r²SCAN gives the (021) orthorhombic CoFe<sub>5</sub>B<sub>2</sub> surface in Pmn2<sub>1</sub>, No. 31 a surface energy σ of 2.59 J m-2.

PET-OMat-S (machine-learned potential) gives hexagonal Hf<sub>2</sub>ZrB<sub>6</sub> in P6/mmm, No. 191 (remark: without LO-TO splitting) a highest Γ-point phonon frequency of 775 1/cm.

r2SCAN with HSE06 band edges predicts that Si vacancy in 3C-SiC in F-43m (in the growth that favours it most) (remark: further charges may be stable) has an energy of formation for net charge +2 with the electron chemical potential at the VBM of 3.04 eV.

r²SCAN predicts that orthorhombic ordered Sr<sub>0.5</sub>Ca<sub>0.5</sub>Zn<sub>2</sub> in Imm2, No. 44 has a product of resistivity and electron mean free path along the least favourable axis of 18.6 ×10⁻¹⁶ Ω m².

r²SCAN gives Tl2AgCuF8 in P-1 a magnitude of the spin contribution to the copper magnetic moment in the presence of SOC of 0.69 μ_B.

r2SCAN+rVV10 predicts that a-GaGeSe (atomic ratio Ga:Ge:Se = 26:12:62) (remark: a learned potential made the glass; its conductivities tend to be high) has a Cahill-Pohl minimum thermal conductivity at 300 K of 0.34 W/m·K, a Cahill-Pohl minimum thermal conductivity at high temperature of 0.35 W/m·K, a compressional wave velocity of 2.71 km s⁻¹ and a shear wave velocity of 1.53 km s⁻¹.

r²SCAN predicts that orthorhombic BeCeH<sub>5</sub> in Imm2, No. 44 has a plasma energy of 1.20 eV, a Fermi velocity v<sub>F</sub> (rms) of 2.40 ×10⁵ m/s, a figure of merit ρ<sub>0λ</sub> of 125 ×10⁻¹⁶ Ω m², a minimum plasma frequency of 1.08 eV, a largest principal plasma frequency of 1.30 eV and an electrical resistivity times electron mean free path (ρ·λ) for transport along the best axis of 109 ×10⁻¹⁶ Ω m².

r2SCAN+SOC gives monoclinic SnSc<sub>2</sub>Te<sub>4</sub> in C2/m, No. 12 (remark: The undoped crystal's own electrons and holes change the coefficient by 10 μV/K or more up to 10¹⁹ per cm³ at 300 K, up to 10²⁰ at 600 K and up to 10²⁰ at 900 K, and the second set's often at heavier doping and lower temperature too. Those values, of which some even have their sign reversed, hang on the gap, and on giving electrons and holes the same relaxation time. r2SCAN usually makes a gap too narrow. HSE06 gives these bands a gap of 0.27 eV) an intrinsic S(300 K) along the σ<sub>max</sub> axis of -112 uV/K, an intrinsic S(600 K) along the σ<sub>max</sub> axis of -92 uV/K, an intrinsic S(900 K) along the σ<sub>max</sub> axis of -74 uV/K, a Seebeck coeff. (intrinsic, 2nd most conductive direction, 300 K) of -52 uV/K, a Seebeck coeff. (intrinsic, 2nd most conductive direction, 600 K) of -28 uV/K and a Seebeck coeff. (intrinsic, 2nd most conductive direction, 900 K) of -7 uV/K.

r²SCAN predicts that orthorhombic NiTiB<sub>3</sub> in Cmcm, No. 63 has an atomic volume of 8.3 Å^3/atom.

r2SCAN+rVV10 predicts that Ca4MgTe2S3 in R-3m has an atomic volume of 25.1 Å^3/atom.

r2SCAN+rVV10 with HSE06 band edges predicts that Cs<sub>2</sub>PtC<sub>2</sub> (10-10) [P-3m1]/CuGaS<sub>2</sub> (101) [I-42d] has a band offset VBM(Cs<sub>2</sub>PtC<sub>2</sub>) − VBM(CuGaS<sub>2</sub>) of 1.81 eV and a band offset CBM(Cs<sub>2</sub>PtC<sub>2</sub>) − CBM(CuGaS<sub>2</sub>) of 1.14 eV.

AMSET without the carriers' screening of phonons (r2SCAN's bands fitted to HSE06's, with spin-orbit coupling) predicts that tetragonal MgSb<sub>2</sub> in I4<sub>1</sub>22, No. 98 (temperature: 600, bands: hse06, carriers: holes, doping: 19) has a polar optical phonon scattering rate of holes in the pure crystal at 600 K of 54.4 per ps and an AMSET-predicted Seebeck coefficient α at n<sub>h</sub> = 10¹⁹ cm⁻³ and T = 600 K of 437 uV/K.

SOGGA gives substitutional Pb on the Sn site in orthorhombic Sn<sub>4</sub>CuRu in Fmmm, No. 69 (1 of 16 replaced) a D(E) averaged from about 0.4 eV below to about 0.4 eV above E<sub>F</sub> of 0.395 states/eV per atom.

r2SCAN with HSE06 band edges gives interstitial Pd in tetragonal ZrO<sub>2</sub> in P4<sub>2</sub>/nmc, No. 137 (growth conditions giving the lowest defect formation energy) (remark: further charges may be stable) an energy of formation for net charge +4 with the electron chemical potential at the VBM of -4.94 eV, an energy of formation for net charge +3 with the electron chemical potential at the VBM of -2.76 eV, an energy of formation for net charge +1 with the electron chemical potential at the VBM of 2.26 eV and an energy of formation for net charge 0 with the electron chemical potential at the VBM of 5.49 eV.

r2SCAN+rVV10 predicts that tetragonal Au<sub>2</sub>S in P4/nmm, No. 129 has a reflectance dip wavelength of 510 nm and a reflectivity at the dip wavelength of 31 %.

r2SCAN with HSE06 band edges predicts that substitutional Al on the Sn site in orthorhombic Sn<sub>7</sub>Ti<sub>3</sub>O<sub>20</sub> in Cmmm, No. 65 (2c position, (x, y, z) = (0.5, 0, 0.5)) (remark: further charges may be stable) has a zero-phonon line energy E<sub>ZPL</sub> for capture of an electron by the defect with charge 0 of 3.13 eV, a lattice relaxation energy for electron capture by the 0 charge state of 1.17 eV, an avg. phonon energy (e⁻ capture at q = 0) of 58 meV, a lower bound on the Huang–Rhys factor S for electron capture in charge state 0 of 20.2, a classical activation energy for non-radiative electron capture by a centre of charge 0 of 0.82 eV and a free-to-bound emission peak (radiative electron capture, initial q = 0) of 1.96 eV.

PBEsol ΔSCF, scaled to measurement predicts that Ba4SrH4(CN2)3 in P4/mbm has a predicted lowest Ce³⁺ 4f → 5d excitation energy of 1.94 eV.

HSE06 predicts that orthorhombic Zn<sub>2</sub>MgO<sub>3</sub> in Imm2, No. 44 has an enthalpy of formation of -1.92 eV atom⁻¹.

r²SCAN predicts that orthorhombic ZrCu<sub>2</sub>Ge in Cmcm, No. 63 has a plasma energy of 3.35 eV, a Fermi velocity v<sub>F</sub> (rms) of 4.38 ×10⁵ m/s, a figure of merit ρ<sub>0λ</sub> of 20.8 ×10⁻¹⁶ Ω m², a minimum plasma frequency of 2.91 eV, a largest principal plasma frequency of 3.87 eV and an electrical resistivity times electron mean free path (ρ·λ) for transport along the best axis of 16.4 ×10⁻¹⁶ Ω m².

r2SCAN+rVV10 gives GeSb in C2/m (at 300 K) a frequency at 50% cumulative lattice thermal conductivity of 39 1/cm and a frequency at 90% cumulative lattice thermal conductivity of 76 1/cm.

r2SCAN+rVV10 gives trigonal SnNi<sub>2</sub>Te<sub>3</sub> in P-3m1, No. 164 a width of the hyperbolic frequency range of 0.00 eV and an average interband contribution to Im(ε) in the 800–2500 nm range of 44.

As measured, InZn3AgS5 (phase not stated) has a refractive index of 2.43 (at 639 nm, along c, 298 K). HSE06 predicts that triclinic InZn<sub>3</sub>AgS<sub>5</sub> in P1, No. 1 has an electronic dielectric constant of 5.40, an optical refractive index of 2.32, a linear birefringence of 0.021, a sub-gap reflectivity R of 0.159 and an α<sub>e</sub> of 30.4 Å³ per formula unit.

r²SCAN gives LaIn in Cmcm an interband part of Im ε(ω) at a photon energy of 3 eV of 7.6 and an interband part of Im ε(ω) at a photon energy of 5 eV of 9.0.

r²SCAN gives tetragonal AlInTiZr in P4mm, No. 99 a DOS at the Fermi level of 0.72 per eV per atom.

r²SCAN predicts that orthorhombic GaIn<sub>2</sub>RhSc<sub>3</sub>Ge<sub>2</sub> in Amm2, No. 38 has a ⟨q<sub>Bader</sub>⟩(Sc) of 1.52 e, a ⟨q<sub>Bader</sub>⟩(Rh) of -1.43 e, a ⟨q<sub>Bader</sub>⟩(In) of -0.03 e, a ⟨q<sub>Bader</sub>⟩(Ga) of 0.01 e and a ⟨q<sub>Bader</sub>⟩(Ge) of -1.54 e.

r²SCAN predicts that the (01-12) rhombohedral ordered Hf<sub>1.5</sub>Zr<sub>0.5</sub>C surface in R-3m, No. 166 has a surface energy σ of 1.92 J m-2.

r²SCAN predicts that HfPdGe in F-43m has a calculated smallest direct gap of 1.77 eV.

r²SCAN gives orthorhombic Al<sub>2</sub>PdLa in Cmcm, No. 63 a free-carrier plasma energy without interband screening of 3.74 eV, a minimum unscreened plasma energy over polarizations of 3.30 eV, a lowest plasmon excitation energy of 12.98 eV, a −ε′/ε″ (633 nm) of 0.18, a solar absorptance at zero transmittance of 42 % and a VLT (10 nm film) of 26 %.

r2SCAN with HSE06 band edges gives interstitial Li in alpha-TeO2 in P41212 (in the growth that favours it most) a defect formation energy at mid-gap of 0.95 eV.

r2SCAN+SOC predicts that hole-type charge carriers in rhombohedral PtCaSr<sub>3</sub>O<sub>6</sub> in R-3c, No. 167 (remark: The holes are so heavy that they may hop rather than move in bands, which the calculation assumes) has a Seebeck coefficient at 900 K and a carrier concentration of 1e+18 cm⁻³ of 801 uV/K, a Seebeck coefficient at 900 K and a carrier concentration of 1e+19 cm⁻³ of 603 uV/K, a Seebeck coefficient at 900 K and a carrier concentration of 1e+20 cm⁻³ of 404 uV/K and a Seebeck coefficient at 900 K and a carrier concentration of 1e+21 cm⁻³ of 202 uV/K.

r²SCAN predicts that MgAu2F8 in P21/c (at 300 K) has a median group velocity of heat-carrying phonons along the direction of highest thermal conductivity of 1.3 km s⁻¹ and a median lifetime of heat-carrying phonons along the direction of highest thermal conductivity of 7.2 ps.

r2SCAN+rVV10 with HSE06 band edges gives BeTe (110) [F-43m]/GeO<sub>2</sub> (110) [P4<sub>2</sub>/mnm] a band offset VBM(BeTe) − VBM(GeO<sub>2</sub>) of 3.39 eV and a band offset CBM(BeTe) − CBM(GeO<sub>2</sub>) of 2.02 eV.